| Formula | Symmetry | Case | Theory | Remark | Result | experimental value |
|---|---|---|---|---|---|---|
| protactinium(IV) chloride (PaCl4) | I41/amd, No. 141 | (112)-oriented surface, terminated by Cl over Cl and Pa | r²SCAN+rVV10 | - | surface energy 0.2 J/m2 | - |
| manganese(II) bisulfate (Mn(HSO4)2) | P21/c, No. 14 | - | r²SCAN+U | - | largest spin moment within a sphere 4.29 μB; mean spin splitting in the top 1 eV of filled states 0.005 eV; mean spin splitting in the bottom 1 eV of empty states 0.009 eV | - |
| C11H10O5 | P21, No. 4 | - | r²SCAN+rVV10 | - | mean electron effective mass 13.00 m_e | - |
| BaY2SiO3N2 | I4cm, No. 108 | - | an estimate of Ce³⁺'s light (PBEsol ΔSCF and a learned potential's force constants, scaled to measurement) | - | estimated energy of Ce³⁺'s 5d-4f emission 2.13 eV | - |
| scheelite-type lithium ytterbium tetrafluoride | - | - | r²SCAN | - | field gradient Vzz (Li) 0.108 ×10²¹ V/m²; field gradient's asymmetry (Li) 0.00; quadrupole coupling size (Li) 0.104 MHz; highest NQR line (Li) 0.052 MHz; field gradient Vzz (F) -3.61 ×10²¹ V/m²; field gradient's asymmetry (F) 0.52 | - |
| LaLuO2Bi2S4 | Imma, No. 74 | - | r²SCAN+D3(BJ) | - | mean electron effective mass 0.18 m_e | - |
| Sr2Ir4GaSn3 | P-4m2 | - | r²SCAN | - | states at the Fermi level per eV per atom of its element (Sr 4d) 0.32; states at the Fermi level per eV per atom of its element (Ir 5d) 0.41; states at the Fermi level per eV per atom of its element (Ga 4s) 0.072; states at the Fermi level per eV per atom of its element (Ga 4p) 0.38; states at the Fermi level per eV per atom of its element (Sn 5s) 0.065; states at the Fermi level per eV per atom of its element (Sn 5p) 0.30 | - |
| VSn | P6/mmm, No. 191 | - | r²SCAN | - | formation energy -0.1 eV/atom | - |
| CuPt-ordered Ga2AsP | - | hole-type charge carriers | r²SCAN+SOC | - | Seebeck coefficient at 900 K (doping 1e+18 per cm³) 628 μV/K; Seebeck coefficient at 900 K (doping 1e+19 per cm³) 431 μV/K; Seebeck coefficient at 900 K (doping 1e+20 per cm³) 248 μV/K; Seebeck coefficient at 900 K (doping 1e+21 per cm³) 107 μV/K | - |
| Hg2Be3S3Te2 | R3m, No. 160 | - | r²SCAN | - | lowest optical phonon at the zone centre (negative if imaginary) 15.66 cm⁻¹ | - |
| Ho2O2(CN2) | P-3m1, No. 164 | hole-type charge carriers | r²SCAN+SOC | - | Seebeck coefficient at 600 K (doping 1e+18 per cm³) 796 μV/K; Seebeck coefficient at 600 K (doping 1e+19 per cm³) 598 μV/K; Seebeck coefficient at 600 K (doping 1e+20 per cm³) 399 μV/K; Seebeck coefficient at 600 K (doping 1e+21 per cm³) 204 μV/K | - |
| chalcopyrite silver aluminum disulfide | I-42d, No. 122 | on the r2SCAN structure | DD-RSH-CAM with spin-orbit coupling | - | theoretical least direct gap 3.86 eV | band gap 3.13 eV (chalcopyrite) |
| wurtzite-stannite Cu2ZnGeS4 | Pmn21 | - | r²SCAN | - | energy above hull 6 meV/atom; cohesive energy 3.68 eV/atom; density 4.41 g/cm³ | density 4.34 g/cm³ (orthorhombic, experimental density) |
| C9H11MnN9O2 | C2/c, No. 15 | - | r²SCAN+rVV10 | - | nearest neighbours (O–H) 0.99 Å; nearest neighbours (C–H) 1.08 Å; nearest neighbours (N–N) 1.15 Å; nearest neighbours (C–N) 1.29 Å; nearest neighbours (Mn–N) 2.28 Å | - |
| Co3Si2 | R-3m, No. 166 | on the lattice of Co3Ge2 | GGA-PBEsol | - | density of states within about 0.2 eV of the Fermi level 1.047 states/eV per atom; spin polarisation near the Fermi level -44.35 %; largest spin moment on one atom 0.337 μB | - |
| URuSb2 | P4/nmm, No. 129 | (001)-oriented surface, terminated by half a plane of Sb over U | r²SCAN | - | moment within spheres of topmost atoms (U) 2.36 μB | - |
| Sn3GeO8 | Immm | - | r²SCAN | - | electronic permittivity 4.15; ionic permittivity 8.32; refractive index 2.04; birefringence 0.087; reflectance below the gap 0.117; electronic polarisability 16.7 Å³ per formula unit | - |
| Sn4S7Se | R3m, No. 160 | at 4.5 GPa | GGA-PBEsol | - | lowest optical phonon at the zone centre (negative if imaginary) 50.60 cm⁻¹; mean lattice thermal conductivity at 300 K 6.875 W/(m K); lattice thermal conductivity across the c axis at 300 K 6.625 W/(m K); lattice thermal conductivity along the c axis at 300 K 7.377 W/(m K); mean lattice thermal conductivity at 300 K with a single isotope of each element 7.005 W/(m K) | - |
| non-crystalline Si0.71Ge0.15Al0.14O1.93 | - | - | r²SCAN+rVV10 | a learned potential made the glass | density 2.51 g/cm³ | - |
| CaMgSi2O6 | C2/c | - | r²SCAN | - | electrons per atom (filled shells, Si 3p) 0.9; band centre from the valence band top (filled shells, Si 3p) -4.09 eV; electrons per atom (filled shells, O 2p) 5.3; band centre from the valence band top (filled shells, O 2p) -2.29 eV | - |
| Ba2ScIrO6 | Fm-3m, No. 225 | - | r²SCAN | - | mean spins with what they induce (Ir) 1.98 μB | - |
| YAu6Ga2 | C2/m, No. 12 | - | r²SCAN | - | permittivity at 633 nm (ε1) -13; permittivity at 633 nm (ε2) 19 | - |
| CdSiF6 | R-3, No. 148 | - | HSE03 | - | elastic constant C13 17.02 GPa; elastic constant C33 58.30 GPa; elastic constant C44 32.98 GPa; Poisson's ratio (Hill average) 0.101; longitudinal speed of sound in a polycrystal 3.429 km/s; transverse speed of sound in a polycrystal 2.285 km/s | - |
| RbInH2 | Cmcm, No. 63 | - | r²SCAN | - | distance to the next valence band 1.61 eV | - |